{"compound": "Ni₇RhO₁₆ (nickel rhodium oxide)", "space_group": "P3̄m1, No. 164", "method": "r2SCAN+U+rVV10", "bulk modulus [GPa]": 84}
{"compound": "intermetallic LaYZr₂", "space_group": "P4mm, No. 99", "method": "DFT-r2SCAN", "bulk modulus [GPa]": 40}
{"compound": "CsKVS₃ (cesium potassium vanadium sulfide)", "space_group": "C2/m, No. 12", "method": "r2SCAN+rVV10", "bulk modulus [GPa]": 22}
{"compound": "Sc₆CoSb₂ (scandium cobalt antimonide)", "space_group": "P6̄2m, No. 189", "method": "DFT-PBEsol", "bulk modulus [GPa]": 83}
{"compound": "FeNi9", "space_group": "P4/m", "method": "DFT-r2SCAN", "bulk modulus [GPa]": 215}
{"compound": "intermetallic Sc₂Rh₂Zn", "space_group": "Immm, No. 71", "method": "MACE-MPA-0 (machine-learned potential)", "bulk modulus [GPa]": 106}
{"compound": "Na₄Pd₂O (sodium palladium oxide)", "space_group": "I4/mmm, No. 139", "method": "DFT-r2SCAN", "bulk modulus [GPa]": 57}
{"compound": "InAsO4", "space_group": "Pbcn", "method": "r2SCAN+rVV10", "bulk modulus [GPa]": 191}
{"compound": "intermetallic Ca₂MgCo₂", "space_group": "Immm, No. 71", "system": "constrained to the Ca₂MgRh₂ lattice", "method": "PET-OMat-S (machine-learned potential)", "bulk modulus [GPa]": 33}
{"compound": "Hf₂PdSb₃ (hafnium palladium antimonide)", "space_group": "P4̄m2, No. 115", "method": "DFT-r2SCAN", "bulk modulus [GPa]": 110}
{"compound": "LaCo₂AlC (lanthanum cobalt aluminum carbide)", "space_group": "Cmcm, No. 63", "method": "DFT-r2SCAN", "bulk modulus [GPa]": 93}
{"compound": "BaHf₄Te₈ (barium hafnium telluride)", "space_group": "R3̄m, No. 166", "method": "r2SCAN+rVV10", "bulk modulus [GPa]": 29}
{"compound": "CoTaO4", "space_group": "P2/c", "method": "r2SCAN+U", "bulk modulus [GPa]": 236}
{"compound": "Ca₂AlTaO₆ (calcium aluminum tantalum oxide)", "space_group": "Fm3̄m, No. 225", "method": "DFT-PBEsol", "bulk modulus [GPa]": 189}
{"compound": "Ba₈As₅S", "space_group": "I4̄, No. 82", "method": "r2SCAN+rVV10", "bulk modulus [GPa]": 35}
{"compound": "NbVO5", "space_group": "P4/n", "method": "DFT-r2SCAN", "bulk modulus [GPa]": 42}
{"compound": "tetragonal WSi₂", "space_group": "I4/mmm, No. 139", "method": "DFT-r2SCAN", "bulk modulus [GPa]": 236, "measured": "bulk modulus = 222 GPa"}
{"compound": "BaHfV₂O₈ (barium hafnium vanadium oxide)", "space_group": "P3̄m1, No. 164", "method": "DFT-r2SCAN", "bulk modulus [GPa]": 71}
{"compound": "Al7RhW12O48", "space_group": "P1", "method": "DFT-r2SCAN", "bulk modulus [GPa]": 42}
{"compound": "TiOCl", "space_group": "Pmmn, No. 59", "method": "r2SCAN+U+rVV10", "bulk modulus [GPa]": 42, "measured": "bulk modulus = 31 GPa (orthorhombic layered oxyhalide, ambient-pressure phase, 300 K, synchrotron x-ray powder diffraction)"}
{"compound": "MgNiFe₄O₈ (magnesium nickel iron oxide)", "space_group": "R3m, No. 160", "method": "r2SCAN+U", "bulk modulus [GPa]": 183}
{"compound": "MnIrTe", "space_group": "F-43m", "method": "DFT-r2SCAN", "bulk modulus [GPa]": 129}
{"compound": "Cr₃Nb₅Se₂₀ (chromium niobium selenide)", "space_group": "Pm, No. 6", "method": "r2SCAN+rVV10", "bulk modulus [GPa]": 40}
{"compound": "intermetallic Fe₂WAl", "space_group": "Fm3̄m, No. 225", "method": "DFT-r2SCAN", "bulk modulus [GPa]": 187}